Q: What does PBE give for tetragonal RbInSe2 (rubidium indium diselenide) [I4/mcm]?
A: The calculated band gap is 1.71 eV.

Task: estimate the PBEsol result for orthorhombic calcium lutetium oxide CaLu2O4 [Cmcm].
Answer: density 8.20 g/cm³
As measured, CaLu2O4 (CaFe2O4 type, Pnma) has a density of 8.09 g/cm³ (single crystal, X-ray diffraction).

Q: What does r2SCAN+U give for MoO3-II [P21/m]?
A: The density is 4.61 g/cm³ and the energy above competing phases is 29 meV/atom.
Experiment gives MoO3 (Pnma) a density of 4.7 g/cm³ (given as relative density).

Task: estimate the r2SCAN result for hexagonal barium silver arsenide BaAgAs [P-6m2].
Answer: formation energy -0.92 eV/atom

Task: estimate the PBE result for AlB2-type zirconium diboride (-0.5% biaxial strain in the (10-10) plane).
Answer: density of states within about 0.2 eV of the Fermi level 0.103 states/eV per atom

Q: What does PET-OMAD-S+D3(BJ) (machine-learned potential) give for a freestanding sheet of 3R-gallium selenide (4 layers)?
A: The cleavage energy is 0.51 J/m2.

Q: What does r2SCAN linear response, Monte Carlo give for Nd2NiO4 [I4/mmm]?
A: The Néel temperature by linear response is 278 K.
When Nd2NiO4 (Cmce) is measured, the Néel temperature is 320 K (for Ni, roughly, of the Ni moments, by neutron diffraction, on a polycrystal).

Task: estimate the PBEsol result for rock-salt PbTe [Fm-3m].
Answer: Poisson's ratio (Hill average) 0.249, longitudinal speed of sound in a polycrystal 3.128 km/s, transverse speed of sound in a polycrystal 1.809 km/s and elastic Debye temperature 185.8 K
In the lab, it shows a Poisson's ratio of 0.26, a longitudinal speed of sound of 2910 m/s (rock-salt, ultrasonic), a transverse speed of sound of 1610 m/s (300 K, ultrasonic pulse-echo) and a Debye temperature of 125 K (cubic, single crystal).